r²SCAN predicts that YFeCoSi<sub>2</sub> (space group I-4m2) has a magnon bandwidth of 412 meV. HSE predicts that a (0 0 1)-oriented RbLaF<sub>4</sub> surface (space group Pnma) (terminated by Rb over F, from the bulk band edges) has a surface electron affinity of -1.25 eV. r²SCAN gives CuBiS<sub>2</sub> (space group Pnma) (uniaxial [001] strain of -0.8%) a lowest optical phonon at the zone centre (negative if imaginary) of 26.52 cm⁻¹, a mean lattice thermal conductivity at 300 K of 2.817 W/(m K) and a mean lattice thermal conductivity at 300 K with a single isotope of each element of 2.820 W/(m K). Measurements on unstrained CuBiS2 (Pnma) find a thermal conductivity of 0.5 W/(m K) (300 K). r²SCAN predicts that Rb<sub>2</sub>NaAl<sub>6</sub>F<sub>21</sub> (space group C2) has a hole mass (at 17° from the normal to the ab plane) of 18 m_e and a hole mass (along b) of 18 m_e.